Simulation summary

Crystal	Symmetry	System	lab value	Method	Remark	Result
4H-SiC (0001)/strontium monogermanide interface	-	-	-	r2SCAN with HSE06 band edges	this method failed its lab check	electron barrier 0.63 eV; hole barrier 2.50 eV
ordered Cd$_{0.25}$Hg$_{0.75}$S$_{0.25}$Se$_{0.25}$Te$_{0.5}$	Amm2	-	-	DFT (r2SCAN)	-	volume 31 Å³ per atom
CuZn2InSe4	I-42m	(001) surface, ending in half a plane of Zn over 2 Se	-	DFT (r2SCAN)	-	tensile surface stress averaged over directions -0.1 N/m
CuAu-ordered GaP$_{0.5}$As$_{0.5}$	-	(001) biaxial strain, ε = +1%	-	DFT-PBEsol	-	energy relative to the unstrained cell 1.554 meV/atom; mean in-plane stress, positive in tension 1.237 GPa
Cu$_{6}$ScO$_{8}$	Fm$\bar{3}$m	-	-	DFT (r2SCAN)	-	field gradient Vzz (Cu) 0.80 ×10²¹ V/m²; field gradient's asymmetry (Cu) 0.32; quadrupole coupling size (Cu) 4.23 MHz; highest NQR line (Cu) 2.15 MHz; field gradient Vzz (Sc) -0.56 ×10²¹ V/m²; field gradient's asymmetry (Sc) 0.01
Zr$_{3}$Fe$_{7}$B$_{2}$	R$\bar{3}$m	-	-	DFT (r2SCAN)	-	states at the Fermi level 0.72 per eV per atom
CuZn$_{2}$MnInO$_{5}$	R3m	-	-	r2SCAN+U	-	density 5.75 g/cm³; energy above competing phases 38 meV/atom
La$_{2}$FePtO$_{6}$	P$\bar{1}$	-	-	r2SCAN+U	-	elastic constant (C44) 42.2 GPa; elastic constant (C55) 6.8 GPa; elastic constant (C66) 71.1 GPa; elastic constant (C14) 10.4 GPa; elastic constant (C15) 12.0 GPa; elastic constant (C16) 17.7 GPa
Ba$_{3}$Cu$_{2}$RuO$_{9}$	C2/m	-	-	r2SCAN+U	-	quadrupole coupling size (Ru) 67.0 MHz; highest NQR line (Ru) 20.1 MHz
Bi4SnTe7	P-3m1	-	-	r2SCAN+SOC	The undoped crystal's own electrons and holes change the coefficient by 10 μV/K or more up to 10¹⁹ per cm³ at 300 K, up to 10²⁰ at 600 K and up to 10²⁰ at 900 K, and the second set's often at heavier doping and lower temperature too. Those values, of which some even have their sign reversed, hang on the gap, and on giving electrons and holes the same relaxation time. r2SCAN usually makes a gap too narrow. HSE06 gives these bands a gap of 0.06 eV	undoped conductivity over relaxation time (300 K) 1.3 ×10¹⁸ per Ω m s; undoped conductivity over relaxation time (600 K) 3.9 ×10¹⁸ per Ω m s; undoped conductivity over relaxation time (900 K) 6.8 ×10¹⁸ per Ω m s
Ni$_{6}$Zn$_{5}$Si	Immm	-	-	DFT (r2SCAN)	-	elastic constant (C11) 260 GPa; elastic constant (C12) 149 GPa; elastic constant (C13) 114 GPa; elastic constant (C22) 214 GPa; elastic constant (C23) 163 GPa; elastic constant (C33) 254 GPa
zinc-blende GaP	F-43m	-	volume = 20.24 Å³/atom (diffraction)	HSE06+D3	-	volume 20 Å³ per atom